r²SCAN gives monoclinic Au1 Bi1 Ca2 in P21/m, monoclinic a calculated density of 7.07 g/cm³, an E_compound − E_competing phases of 4 meV atom⁻¹ and a cohesive energy Ec of 3.44 eV/atom. r²SCAN+D4 predicts that rhombohedral H4 I3 N1 in R3m, rhombohedral has a calculated density of 3.87 g/cm³ and an E_compound − E_competing phases of 32 meV atom⁻¹. In experiments on H4 I3 N1 (orthorhombic, Pnma), the density is 3.749 g/cm³. PBE predicts that cubic N2 Sr1 in Pa-3, cubic has a calculated density of 3.67 g/cm³, an E_compound − E_competing phases of 167 meV atom⁻¹ and a cohesive energy Ec of 4.38 eV/atom. r²SCAN gives hexagonal Lu1 Pt1 Sn1 in P-62m, hexagonal a volume per atom of 20.8 Å³ per atom. PBE gives Sr4SeS3 in Pm-3m (remark: doubtful: it includes the strain energy of another functional's geometry) an alloy formation enthalpy from the Fm-3m parent compounds SrS and SrSe of 11.29 meV atom⁻¹. r²SCAN predicts that Zn(ClO4)2 in P21/c has an electronic part of the relative permittivity (εel) of 2.55. r²SCAN predicts that orthorhombic B4 Eu1 Re1 in Cmmm, orthorhombic has a highest magnetic moment on any atom of 6.44 μB, a saturation magnetic polarisation Js of 1.22 T, an unsigned degree of spin polarisation at EF of 70 % and a lowest energy among non-FM spin configurations, referenced to FM of 18 meV per magnetic atom. r²SCAN predicts that Hf2TiC3 in Immm (on the lattice of Nb2TiC3) has a density of electronic states g(E) within roughly 0.2 eV on either side of the Fermi level of 0.121 states/eV per atom. r²SCAN+U predicts that orthorhombic F7 Mn1 Rb1 Zr1 in Cmcm, orthorhombic (remark: the magnetic order is undecided) has a net magnetization of 0.50 μB/atom. PBEsol gives wurtzite ZnS in P63mc (+1.5% biaxial strain in the (0001) plane) an ε⊥ (normal to the (0001) plane) of -0.931 %. PBEsol+DMFT at 600 K with a fixed double counting predicts that cubic Fe1 Ge2 in Fm-3m, cubic (double counting: fixed, kelvin: 600) has a magnetic-ion share of the DMFT DOS at the gap edge where that share is smaller (0 if gapless or if a wide band sets the gap) of 0.0 %. r²SCAN predicts that LiFeSi in P21/m has a ΔHf of -0.13 eV/atom. PBEsol gives a Mn-for-Ti substitution (site 2 of 2) in orthorhombic C1 Hf1 N2 Ti2 in Imm2, orthorhombic (1/10 substitution) a density of electronic states g(E) within roughly 0.4 eV on either side of the Fermi level of 0.376 states/eV per atom, an electron spin polarization in an energy window around EF of 6.19 %, a total magnetization of the cell of 2.862 μB and a maximum spin magnetic moment on a single atom of 2.571 μB. HSE06+D3 predicts that Sr2Pb2TeBr6 in Imm2 has a theoretical energy gap of 3.06 eV. r²SCAN+rVV10 gives monoclinic H1 Si1 in P21/m, monoclinic a theoretical energy gap of 1.54 eV. PBEsol gives Pt2Cu in P-3m1 (on the lattice of Al2Cu) a nearest-neighbor distance averaged over all atoms of 2.560 Å and a mean bond length between the Pt site and its 12 nearest neighbours of 2.749 Å. PBEsol gives rutile-type IrO2 (-1.2% (001) biaxial strain) a ρ × λ parallel to the c axis of 14.77 10⁻¹⁶ Ω m², an E(ε) − E(0) of 4.622 meV atom⁻¹ and an average in-plane stress (tensile positive) of -6.023 GPa. GW (G₀W₀@PBE) gives half-Heusler ScNiSb in F-43m, cubic (P = 2.5 GPa) a theoretical energy gap of 0.67 eV. In experiments on ScNiSb (F-43m) at ambient pressure, the band gap is 0.38 eV (Arrhenius fit of resistivity). HSEsol gives tetragonal Cd1 Li2 S4 Sn1 in I-4, tetragonal a theoretical Eg^dir of 3.20 eV, a calculated density of 3.48 g/cm³ and an E_compound − E_competing phases of 5 meV atom⁻¹. In experiments on Cd1 Li2 S4 Sn1 (Pmn21), the band gap is 3.26 eV (powder, diffuse reflectance). HSE06 gives Rb3TeF in Pm-3m a theoretical Eg^dir of 3.03 eV. PBEsol with the coupling to phonons predicts that Sc3SnC in Pm-3m has a linear specific heat coefficient of 7.07 mJ/(mol K²). PBEsol+D3 gives hexagonal Li3P in P63/mmc, hexagonal (+2% (0001) biaxial strain) a lowest zone-centre optic mode frequency (negative when imaginary) of 122.9 cm-1. vdW-DF-C09 predicts that a 2D slab of monoclinic ordered Zr0.5Ti0.5Se2 in P2/m, monoclinic (2-layer) (remark: doubtful: it includes the strain energy of another functional's geometry) has a cleaving energy of 0.46 J m-2. HSE06 predicts that trigonal Ac2 Br2 O4 Th1 in P-3m1, trigonal has a theoretical energy gap of 5.37 eV. r²SCAN predicts that cubic Ba1 I3 Li1 in Pm-3m, cubic has a ΔHf of -1.66 eV/atom. PBE+D3(BJ) predicts that a 2D slab of rhombohedral Se2 Sn1 Zn1 in R3m, rhombohedral (2-layer) has a cleaving energy of 0.39 J m-2. r²SCAN predicts that cubic Ba1 O3 Pu1 in Pm-3m, cubic has a calculated density of 8.41 g/cm³, an E_compound − E_competing phases of 46 meV atom⁻¹ and a cohesive energy Ec of 6.05 eV/atom. When it is measured, the density is 8.52 g/cm³ (cubic). MACE-MPA-0 (machine-learned potential) predicts that MnFe2 in P-3m1 (+1.5% biaxial strain in the (0001) plane, other dimensions held) has an E(ε) − E(0) of 4.923 meV atom⁻¹ and an average in-plane stress (tensile positive) of 4.650 GPa. HSE06 gives cubic Ba3 Cl1 In1 O4 in P-43m, cubic a theoretical Eg^dir of 4.07 eV. phonons alone in r²SCAN, at 300 K gives hexagonal In1 La1 Pd2 in P63/mmc, hexagonal a mean free path of conduction electrons at 300 K with the r2SCAN meta-GGA of 7.3 nm. PET-OMAD-S (machine-learned potential) predicts that cubic F1 K1 in Fm-3m, cubic has a volume per atom of 18.7 Å³ per atom. Experiment gives it a volume of 19.11 Å³/atom (diffraction). r²SCAN gives orthorhombic Li1 Ni2 O8 P2 in Amm2, orthorhombic a highest magnetic moment on any atom of 1.65 μB, a saturation magnetic polarisation Js of 0.34 T, an unsigned degree of spin polarisation at EF of 9 % and a lowest energy among non-FM spin configurations, referenced to FM of 10.6 meV per magnetic atom.